{"formula": "Ca2ScCrO6", "sg": "P21/c", "xc": "r2SCAN+U", "ratio of bulk to shear moduli (K/G)": 1.92, "compressional wave velocity [km/s]": 8.48, "sound velocity vT (shear mode) [km/s]": 4.70, "vm [km/s]": 5.23, "Debye temperature θD [K]": 694, "minimum lattice thermal conductivity [W/mK]": 2.0}
{"formula": "tetragonal Ti2Fe2CoIrGa2", "sg": "P-4m2", "xc": "r²SCAN", "remark": "metallic, and in good metals electrons carry most of the heat", "ratio of bulk to shear moduli (K/G)": 1.54, "compressional wave velocity [km/s]": 6.12, "sound velocity vT (shear mode) [km/s]": 3.61, "vm [km/s]": 4.00, "Debye temperature θD [K]": 512, "minimum lattice thermal conductivity [W/mK]": 1.4}
{"formula": "tetragonal Zr2CrCoIr2Al2", "sg": "P-4m2", "xc": "r²SCAN", "remark": "metallic, and in good metals electrons carry most of the heat", "ratio of bulk to shear moduli (K/G)": 2.23, "compressional wave velocity [km/s]": 5.29, "sound velocity vT (shear mode) [km/s]": 2.80, "vm [km/s]": 3.13, "Debye temperature θD [K]": 374, "minimum lattice thermal conductivity [W/mK]": 0.97}
{"formula": "Mg3ZnO4", "sg": "Cmmm", "xc": "r²SCAN", "ratio of bulk to shear moduli (K/G)": 1.51, "compressional wave velocity [km/s]": 8.53, "sound velocity vT (shear mode) [km/s]": 5.06, "vm [km/s]": 5.60, "Debye temperature θD [K]": 790, "minimum lattice thermal conductivity [W/mK]": 2.3}
{"formula": "tetragonal Mg6CoVO8", "sg": "P4/mmm", "xc": "r2SCAN+U", "ratio of bulk to shear moduli (K/G)": 1.40, "compressional wave velocity [km/s]": 8.95, "sound velocity vT (shear mode) [km/s]": 5.42, "vm [km/s]": 5.99, "Debye temperature θD [K]": 842, "minimum lattice thermal conductivity [W/mK]": 2.5}
{"formula": "cubic VCoIrZn", "sg": "F-43m", "xc": "r²SCAN", "remark": "metallic, and in good metals electrons carry most of the heat", "ratio of bulk to shear moduli (K/G)": 2.75, "compressional wave velocity [km/s]": 5.30, "sound velocity vT (shear mode) [km/s]": 2.62, "vm [km/s]": 2.94, "Debye temperature θD [K]": 375, "minimum lattice thermal conductivity [W/mK]": 1.1}
{"formula": "NbPd5", "sg": "Cmmm", "xc": "r²SCAN", "remark": "metallic, and in good metals electrons carry most of the heat", "ratio of bulk to shear moduli (K/G)": 2.51, "compressional wave velocity [km/s]": 5.13, "sound velocity vT (shear mode) [km/s]": 2.62, "vm [km/s]": 2.93, "Debye temperature θD [K]": 353, "minimum lattice thermal conductivity [W/mK]": 0.94}
{"formula": "monoclinic Ga2V2O7", "sg": "C2/c", "xc": "r2SCAN+U", "ratio of bulk to shear moduli (K/G)": 2.51, "compressional wave velocity [km/s]": 6.70, "sound velocity vT (shear mode) [km/s]": 3.42, "vm [km/s]": 3.83, "Debye temperature θD [K]": 499, "minimum lattice thermal conductivity [W/mK]": 1.4}
{"formula": "tetragonal Y5PtTe4", "sg": "I4/mmm", "xc": "r2SCAN+rVV10", "remark": "metallic, and in good metals electrons carry most of the heat", "ratio of bulk to shear moduli (K/G)": 1.94, "compressional wave velocity [km/s]": 4.14, "sound velocity vT (shear mode) [km/s]": 2.29, "vm [km/s]": 2.55, "Debye temperature θD [K]": 250, "minimum lattice thermal conductivity [W/mK]": 0.53}
{"formula": "tetragonal Ba2GaAl4Si3", "sg": "P-4m2", "xc": "r²SCAN", "remark": "metallic, and in good metals electrons carry most of the heat", "ratio of bulk to shear moduli (K/G)": 1.73, "compressional wave velocity [km/s]": 5.15, "sound velocity vT (shear mode) [km/s]": 2.94, "vm [km/s]": 3.27, "Debye temperature θD [K]": 347, "minimum lattice thermal conductivity [W/mK]": 0.78}
{"formula": "monoclinic Mn2PtS6", "sg": "C2/m", "xc": "r2SCAN+rVV10", "ratio of bulk to shear moduli (K/G)": 1.75, "compressional wave velocity [km/s]": 3.84, "sound velocity vT (shear mode) [km/s]": 2.19, "vm [km/s]": 2.43, "Debye temperature θD [K]": 271, "minimum lattice thermal conductivity [W/mK]": 0.64}
{"formula": "tetragonal BaGe3", "sg": "I4/mmm", "observed": "Debye temperature = 266 K (polycrystal, calorimetric, normal-state heat capacity)", "xc": "r²SCAN", "remark": "metallic, and in good metals electrons carry most of the heat", "ratio of bulk to shear moduli (K/G)": 1.31, "compressional wave velocity [km/s]": 3.98, "sound velocity vT (shear mode) [km/s]": 2.45, "vm [km/s]": 2.70, "Debye temperature θD [K]": 276, "minimum lattice thermal conductivity [W/mK]": 0.58}